Simulation summary

We ran HSE06 on In2AlN3 (I-4m2, tetragonal) (biaxially strained by -0.75% in the (001) plane) and found that its calculated Eg (direct) is 1.551 eV. We ran PET-MAD-S 1.6 (machine-learned potential) on hexagonal lanthana (P-3m1, trigonal) (sheared by +1.8% between the [11-20] and [1-100] axes) and found that its strain energy is 0.582 meV atom⁻¹ and its shear stress component is 0.628 GPa. When ordered Cd0.6Zn0.4S0.8Se0.2 (R3m, rhombohedral) is calculated with HSE06 (remark: without LO-TO splitting), the highest optical phonon frequency at Γ is 330 cm⁻¹. When ordered SnTe0.25Se0.75 (Pm, monoclinic) is calculated with r2SCAN+rVV10 shifted to the HSE06 gap, the refractive index (589 nm, 11° from c) is 4.78, the real part of the refractive index for E ∥ b at 589 nm is 5.46 and the n(589 nm) at 10° from the a axis is 5.55. We ran r2SCAN+rVV10 on Hf0.54Al0.46O0.812N0.638 glass (remark: a learned potential made the glass; this method failed its lab check; its conductivities tend to be low) and found that its κAF(100 K) is 0.352 W m-1 K-1, its κAF(150 K) is 0.507 W m-1 K-1, its κAF(200 K) is 0.633 W m-1 K-1, its κAF(250 K) is 0.731 W m-1 K-1, its κAF(400 K) is 0.899 W m-1 K-1 and its κAF(500 K) is 0.954 W m-1 K-1. When PrB6(111) [Pm-3m]/CuAl(10-1) [C2/m] is calculated with r2SCAN+rVV10, the interface separation energy is 1.57 J/m2, the closest atomic contact across the interface is 2.03 angstrom and the Φ(PrB6) − Φ(CuAl) is -0.51 eV. We ran MACE-MPA-0 (machine-learned potential) on Mg7S5Se2 (R-3m, rhombohedral) (biaxially strained by -1.6% in the (0001) plane) and found that its volume is 18.2 Å³/atom. We ran r2SCAN on Sc4Rh5Ga (P4/mmm) and found that its calculated VBM–CBM gap is 0.00 eV. When Sr3Ga4O9 (P-1, triclinic) (at T = 300 K) is calculated with r2SCAN, the κL along a in a single 100 nm grain is 1.5 W m-1 K-1, the lattice contribution to the thermal conductivity along b within one grain of size 100 nm is 1.8 W m-1 K-1 and the lattice contribution to the thermal conductivity along c within one grain of size 100 nm is 1.8 W m-1 K-1. We ran HSE06 + spin-orbit coupling on MgOs3B4 (Cmcm, orthorhombic) and found that its thermopower S (undoped, T = 300 K) is -1 μV K⁻¹, its thermopower S (undoped, T = 600 K) is -3 μV K⁻¹ and its thermopower S (undoped, T = 900 K) is -3 μV K⁻¹. When Hf4CrCN4 (I4mm, tetragonal) is calculated with PBEsol+DMFT, the largest paramagnetic-state d-shell local moment at long times is 3.023 Bohr magnetons and the maximum short-time (τ = 0) d-shell moment is 3.285 Bohr magnetons. We ran r2SCAN+U on Cd2PtPuO6 (C2/m, monoclinic) and found that its principal EFG component Vzz at the Cd site is -9.87 ×10²¹ V/m² and its Cd-site field-gradient asymmetry parameter is 0.79. We ran r2SCAN + spin-orbit coupling on Ti2VIr (P4/mmm, tetragonal) and found that its magnetocrystalline anisotropy coefficient is 0.62 MJ/m³ and its MCA energy is 0.23 meV per magnetic atom. We ran PET-OMat-S (machine-learned potential) on KZnSbBr2Cl4 (C2) and found that its ΔEf is -1.28 eV per atom. Experimentally, BiS2 (monoclinic high-pressure phase, C2/m) has a bulk modulus of 35.5 GPa (powder XRD in diamond anvil cell). We ran r2SCAN+rVV10 on bismuth disulfide (C2/m, monoclinic) and found that its compression modulus is 26 GPa. When ZnGeTeO6 (P-31c, trigonal) is calculated with r2SCAN, the average Bader volume of Zn is 9.3 Å^3, the average Bader volume of Ge is 6.0 Å^3, the average Bader volume of Te is 8.4 Å^3 and the average Bader volume of O is 12.2 Å^3. When ordered BaIn1.5Ga2Al0.5 (P-4m2, tetragonal) is calculated with r2SCAN, the ΔEf is -0.46 eV per atom. We ran r2SCAN with HSE06 band edges on an Ag vacancy (V(Ag)) in kesterite-type Ag2ZnGeS4 (growth environment most conducive to this defect, lattice site 2c (0, 0.5, 0.25)) and found that its E_form at the VBM (q = +1) is 1.19 eV, its E_form at the VBM (q = 0) is 1.11 eV and its E_form at the VBM (q = -1) is 1.23 eV. We ran r2SCAN+rVV10 on ordered Zr0.5Ti0.5Bi2 (I422, tetragonal) and found that its Drude plasma frequency is 2.09 eV, its vF,rms is 3.81 ×10⁵ m/s, its λ × ρ0 is 45.1 ×10⁻¹⁶ Ω m², its plasma frequency along the direction where it is lowest is 1.79 eV, its Drude plasma energy (maximum over directions) is 2.60 eV and its ρ0λ along the best axis is 29.6 ×10⁻¹⁶ Ω m². We ran r2SCAN+rVV10 on PdPS4 (P-1, triclinic) and found that its ΔEf is -0.20 eV per atom. When Nb3ReS8 (R3m, rhombohedral) is calculated with r2SCAN+D3(BJ) (remark: without LO-TO splitting), the highest optical phonon frequency at Γ is 414 cm⁻¹. We ran r2SCAN on EuZnAsF (P4/nmm, tetragonal) and found that its ratio of bulk to shear moduli (K/G) is 1.79, its speed of longitudinal sound waves is 3.94 km/s, its shear wave velocity is 2.23 km/s, its average sound velocity is 2.48 km/s, its Debye temperature is 279 K and its amorphous limit of the lattice thermal conductivity is 0.67 W m-1 K-1. When La2NiCoO6 (R-3) is calculated with r2SCAN+U, the conduction-band density-of-states effective mass is 2.3 m_e, the conduction-band effective DOS at 300 K is 8.9e+19 cm^-3, the splitting between the lowest CB and the next like-spin CB is 1.41 eV, the energy separation to the opposite-spin conduction band minimum is 0.97 eV, the mh* is 0.63 m_e and the density-of-states mass md* for holes is 1.9 m_e. We ran HSE06 on Al3PAs2 (Pmm2) and found that its calculated Eg (direct) is 2.054 eV.